Computed values

r²SCAN predicts that La₆In₅Ge (space group Cmmm) has a ρλ product along the least favorable axis of 32.1 ×10⁻¹⁶ Ω m².
r²SCAN gives Y₅RuPd₄ (space group P4/mmm) a G of 38.8 GPa, an E of 103 GPa, a Poisson coefficient of 0.33, a volumetric mass density of 7.68 g/cm^3, a K of 101 GPa and a universal elastic anisotropy (A_U) of 0.17.
r²SCAN gives TiCo₆P₄ (space group P-6m2) an average interband ε₂ between 800 and 2500 nm of 29.
Measurements on Ca3Ga3TaSi2O14 (P321) find a = 8.112, c = 4.986 Å (diffraction). r²SCAN+D4 predicts that langasite-type catangasite has an a-axis length of 8.076 Å and a cell parameter along the c axis of 4.968 Å.
r²SCAN gives Ru2GaSn (space group Fm-3m) a lightness in the CIE L*a*b* color space of 74, a CIELAB red-green coordinate a* of -8, a colour coordinate b* of 2 and a C*_ab of 9.
PET-MAD-S 1.6 (machine-learned potential) gives Cs₂CaI₄ (space group I4/mmm) (remark: without LO-TO splitting) a highest optical phonon frequency at Γ of 189 cm^-1.
HSE06 with spin–orbit coupling predicts that conduction electrons in Ca₃BiAs (space group Pmmn) has a peak relaxation-time-normalized power factor at 300 K of 15 ×10¹⁰ W/(m K² s), a peak relaxation-time-normalized power factor at 600 K of 36 ×10¹⁰ W/(m K² s) and a peak relaxation-time-normalized power factor at 900 K of 55 ×10¹⁰ W/(m K² s).
r²SCAN predicts that La₂MgSnO₆ (space group R-3) has an absolute value of eQV_zz/h at the oxygen nucleus of 2.40 MHz and an O NQR frequency ν_NQR (highest line) of 0.681 MHz.
r²SCAN+rVV10 with HSE06 band edges predicts that GaAs(110) with a SrAg₅(0001) overlayer (remark: this method failed a lab check: a barrier's change between two metals on one substrate) has a Φ_Bn of 0.83 eV and a Φ_Bp of 0.48 eV.
r²SCAN gives Sc4Ru3Ag (space group R-3m) an interband imaginary permittivity ε″ at 0.5 eV of 100, an interband imaginary permittivity ε″ at 0.75 eV of 42, an interband imaginary permittivity ε″ at 1 eV of 32, an interband imaginary permittivity ε″ at 1.25 eV of 23, an interband imaginary permittivity ε″ at 1.5 eV of 15 and an interband imaginary permittivity ε″ at 2 eV of 12.
PET-OMat-S (machine-learned potential) gives TiMoN₂ (space group P312) (remark: without LO-TO splitting) a highest optical phonon frequency at Γ of 572 cm^-1.
r²SCAN+rVV10 gives Y₂CuSiI₂ (space group P3m1) a minimum Cu–Si interatomic distance of 2.36 Å, a minimum Y–Cu interatomic distance of 2.94 Å, a minimum Y–Si interatomic distance of 2.96 Å and a minimum Y–I interatomic distance of 3.12 Å.